Simulation summary

Within r2SCAN+U, a B2O4V(110) slab in C2/c (outermost layer O, subsurface B) is found to have a surface energy of 0.82 J/m².

Within r2SCAN, the (10-12) surface of YIrH6 in P3221 is found to have a surface energy of 0.43 J/m².

La2NiSnO6 in P21/c was studied in r2SCAN+U, where its percent change of axes for 1 percent of volume (a) equals 0.25, its percent change of axes for 1 percent of volume (b) equals 0.42 and its percent change of axes for 1 percent of volume (c) equals 0.30.

the Pd2Si/GaSb (110) contact was studied in r2SCAN, where its interface energy equals 0.566 J/m².

K3LaPu2S6 in C2/m was studied in r2SCAN+rVV10, where its effective density of valence states at 300 K equals 1.9e+20 per cm³, its distance to the next valence band of its spin equals 0.00 eV and its distance to the valence top of the other spin equals 1.71 eV.

GeLiSm in P-62m was studied in r2SCAN + SOC (remark: The undoped crystal's own electrons and holes change the coefficient by 10 μV/K or more up to 10²⁰ per cm³ at 300 K, up to 10²⁰ at 600 K and up to 10²¹ at 900 K, and the second set's often at heavier doping and lower temperature too. Those values, of which some even have their sign reversed, hang on the overlap, and on giving electrons and holes the same relaxation time. r2SCAN can close a real gap. In the DFT code and without spin-orbit coupling, HSE06 gives these bands no gap), where its undoped Seebeck coefficient with scattering by density of states (300 K) equals -75 μV/K, its undoped Seebeck coefficient with scattering by density of states (600 K) equals -60 μV/K and its undoped Seebeck coefficient with scattering by density of states (900 K) equals -50 μV/K.

Within r2SCAN+rVV10, Ho (10-10) (P6_3/mmc) on Ba2HfS4 (001) (I4/mmm) (remark: this method failed a lab check: work of separation) is found to have a work of separation of 1.17 J/m².

Within r2SCAN, C3Ti2V in I4/mmm is found to have a density of states within about 0.2 eV of the Fermi level of 0.339 states/eV per atom.

Within PET-OMat-S (machine-learned potential), BaSrMg5Cd5 in Pmmm is found to have a volume of 27.1 Å³ per atom.

Within r2SCAN, PdAu3Bi4 in Pmm2 is found to have a volume of 23.6 Å³ per atom.

B3NbV in Cmcm was studied in r2SCAN, where its states at the Fermi level equals 0.36 per eV per atom.

C28H22Ag2Cl2O8 in P-1 was studied in HSE06, where its calculated least direct gap equals 2.62 eV and its calculated band gap with spin-orbit coupling equals 2.62 eV.

Within a fit to the RPA's screening (on r2SCAN's bands), ordered BeGe0.5Si0.5P2 in I-4 is found to have an inverse range of the screening of 1.27 Å⁻¹.

AuCu2RbS2 in C2/m was studied in r2SCAN+rVV10, where its electron density of states mass equals 0.51 m_e, its effective density of conduction states at 300 K equals 9.2e+18 per cm³, its distance to the next conduction band equals 0.97 eV, its hole mass equals 0.65 m_e, its hole density of states mass equals 0.71 m_e and its effective density of valence states at 300 K equals 1.5e+19 per cm³.

As measured, Ni2B (I4/mcm) has a volume of 8.82 Å³/atom (diffraction). dinickel boride in I4/mcm was studied in PBEsol, where its volume equals 8.5 Å³ per atom.

Ba2HfSSe3 in Immm was studied in r2SCAN+rVV10, where its electron mass (along a) equals 0.17 m_e and its electron mass (along b) equals 0.19 m_e.

Within rSCAN, CdCu2Se2SnTe2 in Fmm2 (remark: doubtful: it includes the strain energy of another functional's geometry) is found to have an energy of formation of -0.34 eV per atom.

Ba2Cl4K2S in C2/m was studied in r2SCAN, where its calculated least direct gap equals 3.73 eV.

AlF6InMn in P312 was studied in r2SCAN+U and HSE06 (remark: signs depend on the cell's orientation), where its piezoelectric stress coefficient (e14) equals 0.01 C/m² and its piezoelectric stress coefficient (e22) equals -0.41 C/m².

BaP2S8Te in R-3 was studied in r2SCAN, where its field gradient Vzz (Te) equals 5.73 ×10²¹ V/m² and its field gradient's asymmetry (Te) equals 0.00.

BeCdSi2As4 in I-4 was studied in strained cells' levels (r2SCAN, without spin-orbit coupling), where its electrons' deformation potential equals 2.5 eV.

MgPb2Se5Sn2 in Imm2 was studied in PBEsol, where its lowest optical phonon at the zone centre (negative if imaginary) equals -34.03 cm⁻¹.

Within r2SCAN, Ca2AgAu6 in P-3m1 is found to have a unscreened plasma energy of free electrons of 5.04 eV, a least unscreened plasma energy over polarisations of 4.35 eV, a plasmonic quality −ε1/ε2 at 633 nm of 1.2, a sunlight absorbed by an opaque piece of 31 %, a daylight through a 10 nm film of 40 % and a width of hyperbolic range of 0.00 eV.

Co5PdS8 in F-43m was studied in r2SCAN, where its log moment slope with log volume equals 2.81.